First-principles data

monoclinic Cu2SiS3 (space group Cc), +3.6% shear strain between [010] and [100] | ωB97X | theoretical E_g^dir: 7.477 eV; vs experiment: unstrained Cu2SiS3 (Cc): band gap = 2.56 eV (powder)
cesium thorium bromide Cs2ThBr6 (space group #225) | DD-RSH-CAM | theoretical E_g^dir: 7.030 eV
α-O2Te, +3% biaxial strain in the (001) plane, other dimensions held | DFT-HSE06 | theoretical E_g^dir: 4.064 eV | direction-averaged hole mass m_h (harmonic mean): 5.015 mₑ | median of the optical transition energies: 7.791 eV | ΔE vs. the undeformed cell: 4.856 meV atom⁻¹ | average in-plane stress (tensile positive): 1.985 GPa; vs experiment: unstrained O2Te (alpha-O2Te (paratellurite), P41212): smallest direct gap = 3.79 eV (powder, diffuse reflectance spectroscopy)
S2Se2Te3Zn7 (space group #160) | DFT-HSE06 | theoretical E_g^dir: 1.350 eV
C2F6Se (space group #11) | GW (G0W0 from HSE06) | theoretical E_g^dir: 6.688 eV
CrVO4-type GaPO4 (space group Cmcm) | DFT-HSE06 | theoretical E_g^dir: 5.586 eV; vs experiment: GaPO4 (P3121): band gap = 7.1 eV
Cs2TeBr6 (space group I4/mmm) | evGW@r²SCAN | theoretical E_g^dir: 4.308 eV
zinc bismuth oxide ZnBi2O4 (space group #12), (010) facet, 8.5 Å film | DFT-HSE06 | theoretical E_g^dir: 3.344 eV
Cs3RbCl4 (space group Cmmm) | DFT-HSE06 | theoretical E_g^dir: 6.139 eV
ordered SnSe0.5Te0.5 (space group #31) | GW (G0W0 from HSE06) | theoretical E_g^dir: 1.175 eV
AgPS (space group #62), +2.4% biaxial strain in the (001) plane, other dimensions held | LAK | theoretical E_g^dir: 0.706 eV
magnesium zinc sulfide MgZn6S7 (space group #160) | DFT-HSE06 | theoretical E_g^dir: 3.438 eV | median of the optical transition energies: 7.612 eV